Computed values

r2SCAN+U predicts that orthorhombic Cl5 Rb2 U1 (#62) has a magnetization M of 0.38 μB/atom.
GGA-PBE predicts that A15-type V$_3$Ge has a magnetization M of 0.00 μB/atom.
r²SCAN gives Ti6BTe2 (P-62m) a magnetization M of 0.13 μB/atom.
optB88-vdW gives tetragonal Cl1 Cs2 F5 Na1 V1 (#107) (spins ferromagnetic) a magnetization M of 0.20 μB/atom.
r²SCAN predicts that rhombohedral Ba3 In4 O9 (#155) has a magnetization M of 0.00 μB/atom.
r2SCAN+U predicts that rhombohedral Al1 F1 Ni15 O55 Y16 (#160) has a magnetization M of 0.00 μB/atom.
GGA-PBEsol gives trirutile-type MnSb$_2$O$_6$ (remark: not the ground state) a magnetization M of 0.54 μB/atom. In experiments on MnSb2O6 (trigonal chiral layered, P321), the saturation moment per atom is 0.5444 μB (powder, in a saturating field, 2.4 K, pulsed-field magnetisation).
GGA-PBEsol gives monoclinic Hg1 Mn1 S1 Se1 (#8) (on the lattice of HgZnSSe) a magnetization M of 1.24 μB/atom.
LDA gives tetragonal As1 Ba1 Bi1 Mn2 (#107) (remark: not the ground state) a magnetization M of 0.79 μB/atom.
PBEsol+SOC predicts that cubic Co7 W1 (#225) has a magnetization M of 0.96 μB/atom.
r2SCAN+rVV10 predicts that PdRuBr6 (C2/m) has a magnetization M of 0.00 μB/atom.
r²SCAN predicts that tetragonal CaTiO$_3$ has a magnetization M of 0.00 μB/atom.
r2SCAN+U+rVV10 predicts that triclinic Ag2 Cl8 La1 Mn1 (#2) has a magnetization M of 0.33 μB/atom.
r2SCAN+U predicts that Li4AlCrO6 (C2) has a magnetization M of 0.08 μB/atom.
r²SCAN predicts that monoclinic Ba6 In4 O15 Y2 (#13) has a magnetization M of 0.00 μB/atom.
r2SCAN+U gives TiV3O9 (Cc) (remark: the magnetic order is undecided) a magnetization M of 0.08 μB/atom.
r2SCAN+rVV10 predicts that FrAuPaTe3 (Cmcm) has a magnetization M of 0.00 μB/atom.
rev-vdW-DF2 gives trigonal Al1 Cu5 La12 S28 Si3 (#143) a magnetization M of 0.00 μB/atom.
r²SCAN gives γ′-Co$_4$N (+0.8% biaxial strain in the (001) plane) a magnetization M of 1.36 μB/atom.
r²SCAN predicts that cubic H4 Ti3 (#227) has a magnetization M of 0.00 μB/atom.
LDA predicts that rhombohedral F6 Fr1 Ru1 (#148) has a magnetization M of 0.38 μB/atom.
r²SCAN predicts that tetragonal Ac1 Np1 O8 Pa2 (#119) has a magnetization M of 0.00 μB/atom.
r2SCAN+U gives Tl2PuF6 (Immm) a magnetization M of 0.44 μB/atom.
r²SCAN gives Am2O2S (P-3m1) a magnetization M of 2.40 μB/atom.